formula & space group & system & measured & theory & remark & result \\
\hline
KBe$_{2}$InF$_{8}$ & #12 & - & - & r2SCAN & - & electron DOS mass m$_{de}$ 0.96 m₀; 300 K effective density of conduction-band states N$_{C}$ 2.4e+19 per cm³; energy distance from the lowest conduction band to the next 2.95 eV; hole effective mass 13 m₀; valence-band density-of-states effective mass 15 m₀; 300 K effective density of valence-band states N$_{V}$ 1.4e+21 per cm³ \\
silver gallium telluride (101)/vanadium pentoxide (001) junction & - & - & - & r²SCAN+rVV10 with HSE06 band edges & - & valence band offset ΔE$_{v}$ (positive if lower in V$_{2}$O$_{5}$) 2.55 eV; conduction band offset ΔE$_{c}$ (positive if lower in V$_{2}$O$_{5}$) 0.774 eV \\
GeSiCSn & #24 & +1% uniaxial strain along [010] & - & HSEsol & - & computed E$_{g}$ 1.0 eV \\
IrAl2 & Pnma & 193Ir Mössbauer spectrum & - & r2SCAN & - & isomer shift (IS) at the Ir site relative to Ir metal 0.39 mm/s \\
trigonal silica(10$\bar{1}$0)/molybdenum(110) interface & - & - & - & r²SCAN+rVV10 & this method missed its lab check & optical dielectric constant of the film along the surface normal 2.43 \\
Mg2CoSn2 & P21/m & - & - & r2SCAN & - & resistivity–mean free path product along the worst axis 29.4 ×10⁻¹⁶ Ω m² \\
SrPdBi2 & P4/nmm & - & - & r²SCAN+rVV10 & - & resistivity–mean free path product along the worst axis 66.0 ×10⁻¹⁶ Ω m² \\
hexagonal gallium nitride (0001)A/gallium selenide (0001) (P6$_{3}$/mmc) junction & - & - & - & r²SCAN+rVV10 with HSE06 band edges & - & valence band offset ΔE$_{v}$ (positive if lower in GaSe) -2.25 eV; conduction band offset ΔE$_{c}$ (positive if lower in GaSe) -0.844 eV \\
Al$_{4}$V$_{2}$O$_{9}$ & #165 & - & - & r2SCAN & - & V/N 9 Å³ per atom \\
B1 MgSe & - & - & bulk modulus = 62.8 GPa (powder, energy-dispersive X-ray diffraction under pressure) & r2SCAN & - & bulk elastic modulus 66 GPa \\
copper(111)/tellurium dioxide (100) contact & - & - & - & r²SCAN+rVV10 with HSE06 band edges & this method failed a lab check: a barrier's change between two metals on one substrate & Φ$_{Bn}$ 1.53 eV; Φ$_{Bp}$ 2.60 eV \\
Tl4N2Br5 & C2/m & - & - & r²SCAN+rVV10 & - & nearest-neighbour spacing d(N–N) 1.09 Å; nearest-neighbour bond length d(Tl–Br) 3.04 Å \\